Calculated properties

rhombohedral FeRh2Cu2 [R-3m, #166] by r2SCAN + SOC -> spin magnetisation 0.91 T
tetragonal TaNi14In [P4/mmm, #123] by r2SCAN + SOC -> spin magnetisation 0.42 T
monoclinic Zr3Co2 [C2/m, #12] by r2SCAN + SOC -> spin magnetisation 0.06 T
C14 Mo2Co3Si by r2SCAN + SOC -> spin magnetisation 0.11 T
CrNiPd4 [C2/m] by r2SCAN + SOC -> spin magnetisation 0.18 T
rhombohedral Zr3Fe8Al [R3m, #160] by r2SCAN + SOC -> spin magnetisation 1.01 T
orthorhombic Fe6NiGa2 [Immm, #71] by r2SCAN + SOC -> spin magnetisation 1.75 T
FeRhCu [I4mm] by r2SCAN + SOC -> spin magnetisation 1.22 T
CrMnAlC [P-3m1] by r2SCAN + SOC -> spin magnetisation 0.68 T
orthorhombic VFe2Pd5 [Pbam, #55] by r2SCAN + SOC -> spin magnetisation 0.51 T
orthorhombic LaTiF6 [Immm, #71] by r2SCAN + SOC -> spin magnetisation 0.07 T
orthorhombic Fe2NiB [Pnma, #62] by r2SCAN + SOC -> spin magnetisation 1.55 T
NaTiVF6 [C2/c] by r2SCAN + SOC -> spin magnetisation 0.20 T
CuAs2O4 [P42/mbc] by r2SCAN + SOC -> spin magnetisation 0.11 T; vs observed: net moment 0.15 μB/atom (at 1.85 K, by SQUID magnetometry, on randomly oriented crystals)
cubic ZrFe4Pt [F-43m, #216] by r2SCAN + SOC -> spin magnetisation 1.38 T
orthorhombic CrRu6Ga5 [Immm, #71] by r2SCAN + SOC -> spin magnetisation 0.06 T
orthorhombic Nb3Co5 [Cmmm, #65] by r2SCAN + SOC -> spin magnetisation 0.52 T
orthorhombic YCr2Fe10 [Immm, #71] by r2SCAN + SOC -> spin magnetisation 1.58 T; vs observed: YCr2Fe10 (ThMn12 type, I4/mmm): saturation moment per atom 1.15 μB (293 K)
monoclinic CaCo3P2 [C2/m, #12] by r2SCAN + SOC -> spin magnetisation 0.35 T
La3Co2Ge2 [Immm] by r2SCAN + SOC -> spin magnetisation 0.15 T
rhombohedral Y3MnNi8 [R3m, #160] by r2SCAN + SOC -> spin magnetisation 0.37 T
monoclinic Ni2Pd4Pt3 [C2/m, #12] by r2SCAN + SOC -> spin magnetisation 0.38 T
tetragonal BaMnRuAs2 [I-4m2, #119] by r2SCAN + SOC -> spin magnetisation 0.28 T
monoclinic Ni2Pt8Cu [C2/m, #12] by r2SCAN + SOC -> spin magnetisation 0.28 T